Simulation summary

bromophenylboronic acid [P-1, triclinic]
functional: r²SCAN+rVV10
volume: 10.8 Å³ per atom
measured: volume = 11.61 Å³/atom (108 K, diffraction)

Hf-Ta-Co compound Hf₃Ta₂Co₂ [C2/m, monoclinic], at 8 GPa
functional: DFT (r2SCAN)
volume: 16.6 Å³ per atom

Sr-Ni-Au compound SrNi₃Au₂ [P6/mmm, hexagonal]
functional: DFT (r2SCAN)
volume: 17.1 Å³ per atom

Th2Se5 [Pbcn]
functional: hybrid DFT (HSE06)
volume: 24.4 Å³ per atom
measured: volume = 24.07 Å³/atom (diffraction)

NiZr₂GeSi [C2/m, monoclinic]
functional: SevenNet-l3i5 (machine-learned potential)
volume: 16.6 Å³ per atom

HfBeBi [P4/nmm]
functional: r²SCAN+rVV10
volume: 20.1 Å³ per atom

aluminum arsenide
functional: PET-MAD-S 1.6 (machine-learned potential)
volume: 22.9 Å³ per atom
measured: volume = 22.67 Å³/atom (diffraction)

LuNi₀.₂₅Co₀.₇₅O₃ [Pnma, orthorhombic], random solid solution
functional: r²SCAN+U
volume: 10.1 Å³ per atom

Ir-Rh-Zn-Al compound IrRhZnAl [F-43m, cubic]
functional: AM05
volume: 13.2 Å³ per atom

lithium vanadium fluoride (LiVF₆) [C2/m, monoclinic]
functional: CHGNet 0.3.0+D3(BJ) (machine-learned potential)
volume: 12.8 Å³ per atom

nitrogen [C2/c, monoclinic]
functional: r²SCAN+D3(BJ)
volume: 19.6 Å³ per atom

hafnium zirconium nitride (Hf₂Zr₃N₄) [P-3m1, trigonal]
functional: DFT (r2SCAN)
volume: 13.2 Å³ per atom